DFT results

Al2NP (R-3m); DFT-r2SCAN; lowest optical phonon at the zone centre (negative if imaginary): 197.2 cm⁻¹
rhombohedral Mo2O3 (R-3c), u: 4.6, j: 0.75, double counting: following, kelvin: 600; PBEsol+DMFT at 600 K with U = 4.6 eV and J = 0.75 eV; magnetic ions' share of the states at the poorer edge of the gap by DMFT, taken as 0 if there is no gap or a wide band sets it: 84 %
cubic MnAuIn (F-43m); DFT-r2SCAN; largest atomic moment: 4.25 μB; magnetisation: 0.75 T; size of the spin polarisation at Fermi level: 36 %; lead of parallel spins over the best other order: 42 meV per magnetic atom
3R-CuAlO2; DFT-PBE (remark: without LO-TO splitting); highest zone-center phonon: 731 cm⁻¹; vs lab value: highest zone-centre phonon 767.2 cm⁻¹ (rhombohedral delafossite, Raman spectroscopy)